First-principles data

[r2SCAN] RbHgNO3Cl2 (P6_3/mmc, No. 194): E_form = -0.95 eV atom⁻¹
[r2SCAN] RhBO3 (R-3c, No. 167): electronic dielectric constant = 6.91, ionic contribution to the dielectric constant = 1.58, refractive index n = 2.63, birefringence Δn = 0.130, reflectance R (hν < Eg) = 0.201, αe = 7.13 Å³ per formula unit
[r2SCAN+rVV10] chalcopyrite copper gallium telluride (I-42d, No. 122), temperature: 300: phonon thermal conductivity along the c axis at room temperature from r2SCAN Boltzmann transport calculations = 13.07 W/mK [expt.: thermal conductivity 7.4 W/(m K) (300 K)]
[r2SCAN] CaLa2O4 (Pnma, No. 62), (101) surface, top layer LaO, then Ca, from the bulk band edges: surface EA = 1.13 eV
[r2SCAN + SOC] Ta2VB6 (P6/mmm, No. 191): tantalum orbital moment m_orb for S ∥ a = -0.002 μ_B, vanadium orbital moment m_orb for S ∥ a = 0.008 μ_B, orbital moment μL of Ta for spins parallel to the c axis = -0.002 μ_B
[r2SCAN + SOC] MnIn2TiO6 (R3, No. 146): magnetocrystalline anisotropy constant = -0.026 MJ/m³, MCA energy = -0.019 meV per magnetic atom, spin-only magnetisation = 0.49 T
[optB86b-vdW] BaIrSi (P4/nmm): average volume per atom = 27.0 A^3/atom
[r2SCAN] Co8Si (I4/mmm, No. 139): bandwidth of hyperbolic dispersion = 0.00 eV, average interband ε₂ between 800 and 2500 nm = 50
[r2SCAN] ordered Hf0.5Zr0.5O2 (Pc, No. 7), zirconium vacancy defect adjacent to a tantalum dopant on a hafnium site, ordered alloy (remark: Ta_Hf–v_Zr can rearrange into a lower defect; v_Zr can rearrange into a lower defect): E_bind for Ta_Hf^• + Vac_Zr′′ -> (Ta_Hf-Vac_Zr)′ (isolated defects minus complex) = 0.64 eV, E_bind for Ta_Hf^• + Vac_Zr′′′′ -> (Ta_Hf-Vac_Zr)′′′ (isolated defects minus complex) = 0.89 eV, E_bind for Ta_Hf^× + Vac_Zr′′′′ -> (Ta_Hf-Vac_Zr)′′′′ (isolated defects minus complex) = 0.35 eV
[r2SCAN] CaNi2Si (Cmcm, No. 63): average net Bader charge per Ca atom = 1.38 e, average net Bader charge per Ni atom = -0.67 e, average net Bader charge per Si atom = -0.05 e
[r2SCAN+rVV10] Bi2Sn4Se7 (C2/m): electric field gradient Vzz at Bi = 4.79 ×10²¹ V/m², asymmetry parameter η of the Bi EFG tensor = 0.21, Bi quadrupolar coupling magnitude = 48.9 MHz, highest zero-field quadrupole resonance frequency of the Bi nuclei = 8.12 MHz
[r2SCAN+rVV10] PbC12N4H10Br2 (P-1, No. 2): NN C–H separation = 1.08 Å, NN C–N separation = 1.29 Å, shortest C–C distance = 1.38 Å, NN Pb–N separation = 2.67 Å, NN H–Br separation = 2.79 Å
[r2SCAN+rVV10 with HSE06 band edges] Sn5(BF4)F9 (P21/c), interstitial F: ε(+1/−1) − Ev = 1.84 eV, Ec − ε(+1/−1) = 3.08 eV
[HSE06] Hf2Pd2Au (Cmcm), (110) surface, 9.3 Å film: electronic density of states near the Fermi level (within about 0.2 eV) = 0.364 states/eV per atom
[HSE06] Mg4SnSe6 (Cc, No. 9): calculated Eg^dir = 2.68 eV, calculated band gap with SOC = 2.58 eV, calculated min. direct gap (incl. SOC) = 2.58 eV
[r2SCAN+rVV10] C14H12ClNO3S (P-1, No. 2): calculated bandgap = 3.73 eV
[r2SCAN with HSE06's opening] amorphous SiO2/predominantly crystalline HfO2 with an oxide layer of 75% calcium and 25% tin (remark: a learned potential made the glass): calculated band gap of the slab = 4.291 eV
[r2SCAN+rVV10] amorphous Ge49As11Te40 (remark: a learned potential made the glass): density ρ = 5.367 g/cc, elastic modulus (E) = 31.332 GPa, average CN = 3.124, mean bond length ⟨d⟩ = 2.623 Å, formation energy per atom = 0.083 eV atom⁻¹
[r2SCAN] AuCu3 on an AlGaN2(0001) substrate: interfacial energy σ = 1.42 J/m2
[r2SCAN] Ba3InTi2O9 (P-3m1): average net Bader charge per Ba atom = 1.59 e, average net Bader charge per In atom = 1.98 e, average net Bader charge per Ti atom = 2.32 e, average net Bader charge per O atom = -1.26 e
[HSE06] wurtzite ZnO (P63mc), Sn on Zn's site next to Sn on Zn's site (remark: Sn_Zn–Sn_Zn(+4) may not be converged): E_bind for Sn_Zn^•• + Sn_Zn^•• -> (Sn_Zn-Sn_Zn)^•••• (isolated defects minus complex) = -1.47 eV
[r2SCAN] YAgS2 (Imma, No. 74): DOS effective mass md* of the conduction band = 0.30 mₑ, CB effective density of states at room temperature = 4.1e+18 cm⁻³, energy distance from the lowest conduction band to the next = 0.29 eV, hole eff. mass = 0.58 mₑ, mh* (DOS) = 1.9 mₑ, effective density of states at the valence band edge at room temperature = 6.7e+19 cm⁻³
[r2SCAN+rVV10] glassy Si77N11H12 (at.%, mass density 2.346 g cm⁻³) (remark: a learned potential made the glass; this method failed its lab check; its conductivities tend to be low): diffuson thermal conductivity (Allen-Feldman) at room temperature = 0.695 W/mK, coefficient of thermal diffusivity at room temperature = 0.391 mm²/s
[HSE06] GeSbCl (P2/m, No. 10): calculated bandgap = 1.25 eV
[r2SCAN] SrPdAg3 (P2_1/m, No. 11): mean Sr Bader volume = 18.7 Å^3, mean Pd Bader volume = 22.4 Å^3, mean Ag Bader volume = 21.6 Å^3
[r2SCAN] TiPdAl2 (P4/mmm, No. 123): shear modulus = 71.4 GPa, elastic modulus (E) = 183 GPa, Poisson's ratio σ = 0.28, density ρ = 5.71 g/cc, inverse volume compressibility = 142 GPa, universal anisotropy = 1.4
[r2SCAN+U] Ba2Cu4Te4O11Cl4 (P-1, No. 2): energy above the hull (EAH) = 0.0 meV atom⁻¹, density ρ = 5.05 g/cc, formation enthalpy with spin-orbit coupling = -1.494 eV atom⁻¹
[HSE06+BSE] SbGaCl6 (C2, No. 5): exciton binding energy (lowest direct state) = 1.095 eV, lowest bright exciton energy = 3.440 eV, R at 589 nm = 13.81 %, n(589 nm) = 2.183
[r2SCAN] PrNi2Sn2 (I4/mmm, No. 139): DOS at EF = 0.68 per eV per atom
[r2SCAN] Ca3Pt3Ga8 (Immm): reflectivity (450 nm) = 55 %, reflectivity (550 nm) = 57 %, reflectivity (633 nm) = 56 %, reflectivity (650 nm) = 56 %
[r2SCAN] Zr3Rh (I-42m, No. 121), (100) surface: WF = 3.52 eV
[r2SCAN+rVV10] Ba4RhO (P2/m): electric field gradient Vzz at Rh = 6.47 ×10²¹ V/m², asymmetry parameter η of the Rh EFG tensor = 0.05, electric field gradient Vzz at O = -1.71 ×10²¹ V/m², asymmetry parameter η of the O EFG tensor = 0.14, O quadrupolar coupling magnitude = 1.06 MHz, highest zero-field quadrupole resonance frequency of the O nuclei = 0.317 MHz